First-principles data

We ran DD-RSH-CAM on Mg at the In position in corundum-type indium oxide (remark: further charges may be stable) and found that its charge-state transition level (0/-1) referenced to the VBM is 1.83 eV and its charge-state transition level (0/-1) under the CBM is 1.87 eV.
We ran HSE06+D3 on C3H7PO2 (P-1, no. 2) and found that its calculated bandgap is 5.70 eV.
When Ni2Si on a Si(100) substrate, with interfacial H is calculated with r2SCAN with HSE06 band edges (remark: this method failed its lab check), the electron Schottky barrier is 0.55 eV and the hole Schottky barrier is 0.57 eV.
We ran DFT (PBEsol) on TiMo3N4 (P-3m1, no. 164) and found that its minimum optical phonon frequency ω_min at the Γ point (imaginary modes negative) is 136.6 cm-1, its phonon-induced electrical resistivity parallel to the basal plane at 300 K is 20.57 micro-ohm cm, its c-axis electron-phonon resistivity at 300 K is 51.08 micro-ohm cm, its λ is 0.707 and its electronic MFP λ_e (T = 300 K) is 3.797 nm.
When Nb2V4O9 (P-3c1, no. 165) is calculated with r2SCAN+U, the bulk elastic modulus is 177 GPa.
We ran r2SCAN meta-GGA on Y2CrIr3 (R-3m) and found that its logarithmic volume derivative of the magnetic moment is 1.49 and its bulk modulus is 173 GPa.
We ran r2SCAN meta-GGA on NaLiGd2F8 (Cmcm, no. 63) and found that its E_hull is 24 meV/atom, its E_coh per atom is 5.43 eV per atom and its mass density is 5.21 g/cc.
We ran r2SCAN meta-GGA on RbLiSiF6 (P312) and found that its number of 4p electrons per rubidium atom in filled states is 6.0, its band center ε_4p − E_VBM of occupied Rb states is -6.26 eV, its number of 3p electrons per silicon atom in filled states is 0.6, its band center ε_3p − E_VBM of occupied Si states is -3.75 eV, its number of 2p electrons per fluorine atom in filled states is 5.7 and its band center ε_2p − E_VBM of occupied F states is -1.67 eV.
We ran r2SCAN meta-GGA on CaY3S4 (I4/mmm) and found that its modulus of elasticity in shear is 53.5 GPa, its Young's modulus is 134 GPa, its ν is 0.25, its mass density is 4.22 g/cc, its bulk modulus is 90.3 GPa and its universal anisotropy index A^U is 1.3.
We ran DFT-LDA on MoCo4 (I4/m) (remark: doubtful: it includes the strain energy of another functional's geometry) and found that its formation energy per atom is 0.03 eV per atom.
When Cl at the O position in AgIr(SO4)2 (C2/m, no. 12) (8j site at (0.02, 0.26, 0.29), most favorable growth conditions for the defect) is calculated with r2SCAN with HSE06 band edges (remark: further charges may be stable), the charge-state -1 formation energy (E_F at the VB maximum) is 3.86 eV.
When TmBi2O4I (P4/mmm, no. 123) is calculated with r2SCAN meta-GGA, the square root of the c-axis mean-square displacement (MSD) of I at 298 K is 0.132 Å and the r.m.s. amplitude of thermal vibration of I transverse to the c-axis at T = 298 K is 0.104 Å.
When KCa(CO3)F (potassium calcium carbonate fluoride) (P-6m2, no. 187) is calculated with r2SCAN meta-GGA, the maximum polar-mode LO frequency ω_LO is 1557 cm-1.
When ScZr3In (Cmcm, no. 63) is calculated with r2SCAN meta-GGA, the bulk elastic modulus is 84 GPa.
When the (110) surface of MgYAuAg (F-43m) (4.9 Å film) is calculated with HSE12+SOC (remark: doubtful: it includes the strain energy of another functional's geometry), the surface energy per unit area is 0.98 J/m^2.
When YScTa2Ge2 (P4mm) is calculated with r2SCAN meta-GGA, the N(E_F) with SOC is 0.37 per eV per atom.
When ordered NbSe0.5S1.5 (R-3m, no. 166) is calculated with r2SCAN+rVV10, the layer height h from lowest to highest nucleus is 3.42 Å, the layer strain upon isolation from the bulk is 0.2 %, the stacking period per layer in the parent crystal is 6.21 Å and the shortest distance between atoms in adjacent layers is 3.57 Å.
When BaCaSnSb2 (Cmc2_1, no. 36) (T = 300 K) is calculated with r2SCAN+rVV10, the 100 × F_cubic/F_harmonic at classical thermal displacements is 24, the percent of heat-carrying phonon scattering due to four-phonon processes is 13 and the wave-like tunneling share of κ_L in percent is 16.
When ZnIn2SnO6 (R3) is calculated with r2SCAN meta-GGA, the conduction-band density of states effective mass is 0.21 mₑ, the DOS effective mass m_d* for holes is 7.78 mₑ, the smallest splitting between the lowest and next conduction bands near the conduction band minimum is 4.14 eV, the smallest principal value of the conduction-band effective mass tensor is 0.21 mₑ, the electron effective mass in the heaviest direction is 0.21 mₑ and the energy separation between the CBM and the opposite-spin conduction band edge is 0.00 eV.
We ran HSE06 hybrid DFT on W2IrRh (P4/mmm) and found that its minimum optical phonon frequency ω_min at the Γ point (imaginary modes negative) is 117.4 cm-1.
We ran MACE-MPA-0 (machine-learned potential) on Y4Ni3Pt (P4/mmm, no. 123) and found that its volume is 20.1 Å3/atom.
We ran r2SCAN meta-GGA on CaV2O6 (calcium metavanadate) (C2/m, no. 12) and found that its constant-volume specific heat capacity at 298 K is 0.686 J/(g K).
We ran r2SCAN+U on MgZn2Cr3O8 (R-3m, no. 166) and found that its total solar absorptance of an opaque surface is 86 %, its luminous transmittance of a 10 nm thick film is 93 %, its width of the hyperbolic region is 0.00 eV and its average interband ε₂ between 800 and 2500 nm is 2.2.
When Na6CoSe4 (P63mc) is calculated with r2SCAN and HSE06, the C11 is 50.2 GPa, the C12 is 25.3 GPa, the C13 is 18.2 GPa, the C33 is 42.3 GPa and the C44 is 12.7 GPa.
We ran r2SCAN meta-GGA on Ca3GaAl3 (C2/m) and found that its L* (CIELAB colour) is 79, its a* coordinate in CIELAB color space is -1, its CIELAB b* is -2 and its chroma (C*_ab) is 2.
When Y6MoO12 (R-3, no. 148) (under +4.5% shear between [11-20] and [1-100]) is calculated with r2SCAN meta-GGA, the static dielectric constant ε_0 is 29.6.
We ran r2SCAN+rVV10 on Li2Tl2GeTe4 (Fmm2, no. 42) and found that its average Bader charge of Li is 0.87 e, its average Bader charge of Tl is 0.47 e, its average Bader charge of Ge is 0.44 e and its average Bader charge of Te is -0.78 e.
We ran r2SCAN+U on Gd2CrSbO7 (Imma, no. 74) and found that its Cr atomic magnetic moment μ(Cr) is 2.49 μB.
We ran r2SCAN+rVV10 with HSE06 band edges on HfSe3 on GaSe and found that its band offset CBM(HfSe3) − CBM(GaSe) is -1.294 eV.
When F on O's site in SrWO4 (P4/nbm) (in the growth that favours it most) is calculated with r2SCAN with HSE06 band edges (remark: further charges may be stable), the charge-state +1 formation energy (E_F at the VB maximum) is -2.42 eV and the charge-state 0 formation energy (E_F at the VB maximum) is 1.75 eV.
We ran HSE06 hybrid DFT on LaBSe3 (Pna21) and found that its calculated lowest direct bandgap is 2.86 eV and its calculated band gap with SOC is 2.74 eV.
We ran MACE-MPA-0 (machine-learned potential) on B20 MnSi (P213) (+1.5% uniaxial strain along [001]) and found that its volume is 11.9 Å3/atom. Experimentally, unstrained MnSi (P213) has a volume of 11.82 Å³/atom (diffraction).